Computed values

MgBa2C6O6N6 (R-3, no. 148) | a hybrid's calculation of manganese's light (HSE06 ΔSCF on r2SCAN+U's structure, scaled to measurement) | emission energy Eem of Mn²⁺ 2.02 eV
MgTlCl3 (Pnma, no. 62) | a hybrid's calculation of manganese's light (HSE06 ΔSCF on r2SCAN+U's structure, scaled to measurement) | emission energy Eem of Mn²⁺ 1.95 eV
BaCa(NO3)4 (I-4) | a hybrid's calculation of manganese's light (HSE06 ΔSCF on r2SCAN+U's structure, scaled to measurement) | emission energy Eem of Mn²⁺ 2.18 eV
Mo3Mg2Cs2O12 (P213, no. 198) | a hybrid's calculation of manganese's light (HSE06 ΔSCF on r2SCAN+U's structure, scaled to measurement) | emission energy Eem of Mn²⁺ 1.59 eV
Ba2ZnCl6 (P21/c) | a hybrid's calculation of manganese's light (HSE06 ΔSCF on r2SCAN+U's structure, scaled to measurement) | emission energy Eem of Mn²⁺ 1.71 eV
Cd2SbO2(PO4) (Cmc21), ion: Mn2+ | a hybrid's calculation of manganese's light (HSE06 ΔSCF on r2SCAN+U's structure, scaled to measurement) | emission energy Eem of Mn²⁺ 1.77 eV
anhydrite (CaSO4) | a hybrid's calculation of manganese's light (HSE06 ΔSCF on r2SCAN+U's structure, scaled to measurement) | emission energy Eem of Mn²⁺ 2.56 eV
BiCd2O6P (Pnma, no. 62) | a hybrid's calculation of manganese's light (HSE06 ΔSCF on r2SCAN+U's structure, scaled to measurement) | emission energy Eem of Mn²⁺ 1.73 eV